Simulation summary

* Mg3Au13 (space group P4mm): r²SCAN L* value 86, a* 8, CIELAB b* 15, CIE 1976 a,b chroma 17
* C7H14O6P2 (space group C2/c): r2SCAN+rVV10 E_hull 144 meV atom⁻¹, E_coh 4.48 eV/atom, ρ 1.62 g cm⁻³
* PrMnGeO5 (space group P-1): r2SCAN+U (remark: 4f levels left out) E_hull 0.0 meV atom⁻¹, ρ 5.76 g cm⁻³, net magnetic moment excluding 4f moments 0.00 μB per formula unit
* CoNiW2P4 (space group P-3m1): PBEsol+DMFT max. long-lived d moment (PM state) 0.080 μB, highest instantaneous on-site magnetic moment of the d electrons 1.309 μB, mass enhancement m*/m 1.120
* AsNOTh2 (space group P3m1): PBEsol heat of formation -2.3 eV/atom
* Ba3MgNbO9Ta (space group P3m1): r²SCAN E_hull 0.0 meV atom⁻¹, E_coh 6.45 eV/atom, ρ 6.89 g cm⁻³, spin-orbit-corrected formation energy per atom -3.263 eV/atom
* BiNiSb (space group Pmn21): HSE06 theoretical energy gap including spin-orbit interaction 0.00 eV
* Ge2SeS (space group P21/m), Ga on Ge's site, site 2e at 0.36 0.25 0.88: r2SCAN+rVV10 with HSE06 band edges transition level ε(0/-1) measured from the VBM 0.47 eV, transition level ε(0/-1) measured down from the CBM 1.07 eV
* NbO10V3 (space group P4), temperature: 300: r2SCAN+U c-axis lattice thermal conductivity at room temperature from the Boltzmann transport equation with r2SCAN+U 1.88 W/mK
* Na4Mn3US8 (space group R-3m): r²SCAN heat of formation -1.3 eV/atom
* Hf4Co2IrCu (space group R-3m): r²SCAN bulk modulus K 164 GPa
* Br4I2PdRb2 (space group I4/mmm): r2SCAN+rVV10 elastic tensor component C11 26.1 GPa, elastic tensor component C12 23.4 GPa, elastic tensor component C13 3.9 GPa, elastic tensor component C33 58.9 GPa, elastic tensor component C44 2.1 GPa, elastic tensor component C66 21.3 GPa
* BaZr(BO3)2 (space group R-3), O vacancy: r2SCAN with HSE06 band edges (remark: further charges may be stable) zero-phonon line (ZPL) for hole capture at q = 0 3.29 eV, Franck–Condon shift for hole capture at charge 0 1.51 eV, E_em (radiative h⁺ capture, initial charge 0) 1.78 eV, 300 K emission peak width (FWHM) for capture of a VBM hole by the 0 charge state 0.91 eV
* iridium diselenide (space group P-3m1): r2SCAN+rVV10 average volume per atom 20 Å3/atom [measured: IrSe2 (Pnma): volume = 19.35 Å³/atom (diffraction)]
* Ni7Pd2PtRu2 (space group I4mm): PBEsol bulk modulus K 243 GPa
* Y2PtSn4 (space group Amm2): r²SCAN unscreened intraband plasma energy 3.69 eV, minimum Drude plasma frequency over polarization directions 2.46 eV, lowest plasmon energy 13.63 eV, solar absorptivity of the opaque material 44 %, visible transmittance T_vis at a film thickness of 10 nm 19 %, width of the hyperbolic frequency range 0.00 eV
* CaO8Zn7 (space group P3m1): r²SCAN n_o 2.040, refractive index for light polarized along the c axis 2.036
* Na2B2O4(OH)4·6H2O (space group P-1): r2SCAN+rVV10 nearest-neighbour bond length d(H–O) 0.97 Å, nearest-neighbour bond length d(B–O) 1.43 Å, shortest O–O distance 1.47 Å, nearest-neighbour bond length d(Na–O) 2.30 Å
* CeCu2Ge2 (space group I4/mmm): r²SCAN DOS at E_F 0.31 per eV per atom
* Ni4Pt3 (space group R3): r²SCAN Ni 3d electron count per atom (filled states) 8.7, Ni 3d-band center vs. E_F (occupied states) -2.15 eV, Pt 5d electron count per atom (filled states) 9.0, Pt 5d-band center vs. E_F (occupied states) -3.86 eV
* Li7N2I (space group R3m): r²SCAN electron mass m* in the basal (ab) plane 0.37 m_0, electron m* (∥ c) 0.32 m_0
* Sr2CaLaIr (space group P4/mmm): r²SCAN La 5d electron count per atom (filled states) 2.3, La 5d-band center vs. E_F (occupied states) -1.69 eV, La 4f electron count per atom (filled states) 0.2, La 4f-band center vs. E_F (occupied states) -1.78 eV, Ir 5d electron count per atom (filled states) 8.4, Ir 5d-band center vs. E_F (occupied states) -2.19 eV
* Cl6K3Ru (space group P21/c): r2SCAN+rVV10 magnetization M 0.1 Bohr magnetons per atom
* cesium aluminum sulfate (space group P-3m1), hole carriers: r2SCAN+SOC peak τ-scaled power factor σS²/τ at room temperature 28 ×10¹⁰ W/(m K² s), peak τ-scaled power factor σS²/τ at 600 K 32 ×10¹⁰ W/(m K² s), peak τ-scaled power factor σS²/τ at 900 K 32 ×10¹⁰ W/(m K² s)